Within LDA, GaAlB2N4 (space group Pm) (-3% biaxial strain in the (010) plane) is found to have a V/N of 7.7 Å3/atom.

Cu2O (space group Pn-3m) (+1.5% uniaxial strain along [111]) was studied in PBEsol (remark: without LO-TO splitting), where its highest optical phonon frequency at Γ equals 656 1/cm. In experiments on unstrained Cu2O (cuprite, Pn-3m), the highest zone-centre phonon is 605 cm⁻¹ (single crystal, infrared reflectance with Kramers-Kronig transformation).

Within r2SCAN, Rh6B2P (space group No. 12) is found to have an intensity reflection coefficient at 450 nm of 44 %, an intensity reflection coefficient at 550 nm of 55 %, an intensity reflection coefficient at 633 nm of 60 % and an intensity reflection coefficient at 650 nm of 61 %.

Pm-3m Ca3SnO(110) on Cmc21 Si2N2O(110) was studied in r²SCAN+rVV10, where its W_sep equals 1.89 J m⁻², its shortest distance across the interface equals 2.35 angstrom and its interface dipole potential equals -2.45 eV.

Within PBEsol, Ga3AlP2As2 (space group R3m) is found to have a computed E_gap of 1.08 eV.

Within r²SCAN+rVV10, Pu2Br3Cl (space group C2/m) is found to have an E_f of -1.93 eV atom⁻¹.

Within r²SCAN with spin–orbit coupling, mobile electrons in Ga4AlSb5 (space group No. 160) (remark: The undoped crystal's own electrons and holes change the coefficient by 10 μV/K or more up to 10¹⁸ per cm³ at 900 K, and the second set's often at heavier doping and lower temperature too. Those values hang on the gap, and on giving electrons and holes the same relaxation time. r2SCAN usually makes a gap too narrow. HSE06 gives these bands a gap of 0.76 eV) is found to have a Seebeck coefficient (1e+18 cm⁻³ doping, 900 K) of -308 μV/K, a Seebeck coefficient (1e+19 cm⁻³ doping, 900 K) of -329 μV/K and a Seebeck coefficient (1e+20 cm⁻³ doping, 900 K) of -191 μV/K.

P-type transport in KCuHfS3 (space group No. 63) was studied in HSE06 with spin–orbit coupling, where its maximum PF/τ at 300 K equals 8.0 ×10¹⁰ W/(m K² s), its maximum PF/τ at 600 K equals 16 ×10¹⁰ W/(m K² s) and its maximum PF/τ at 900 K equals 27 ×10¹⁰ W/(m K² s).

C8H8N8S2Zn (space group No. 2) was studied in r²SCAN+rVV10, where its hole effective mass along a direction 11° from [101] equals 13 m_e, its hole effective mass along a direction 15° from [11−1] equals 17 m_e and its hole effective mass along a direction 23° from [1−1−1] equals 48 m_e.

Cu2NiSiS3Te (space group No. 8) was studied in PET-OMat-S (machine-learned potential), where its E_f equals -0.31 eV atom⁻¹.

VMo (space group No. 123) (periodic 3/3 multilayer) was studied in PBEsol, where its direction-averaged ρλ equals 6.603 10⁻¹⁶ Ω m², its in-plane ρλ product equals 5.639 10⁻¹⁶ Ω m², its ρ × λ parallel to the c axis equals 10.04 10⁻¹⁶ Ω m², its Poisson's ratio from the Hill-averaged bulk and shear moduli equals 0.354, its longitudinal wave velocity of the polycrystalline aggregate equals 6.280 km/s and its shear sound speed (polycrystalline) equals 2.985 km/s.

Within r2SCAN, apatite-type Ba5V3O12F is found to have a highest lattice vibrational frequency of 895 1/cm, a highest zone-center longitudinal optical phonon frequency of 895 1/cm, an average phonon frequency of 322 1/cm, a T_D derived from the average phonon frequency of 618 K, a width of the largest phonon bandgap of 367 1/cm and a zero-point energy correction of 59.9 meV per atom.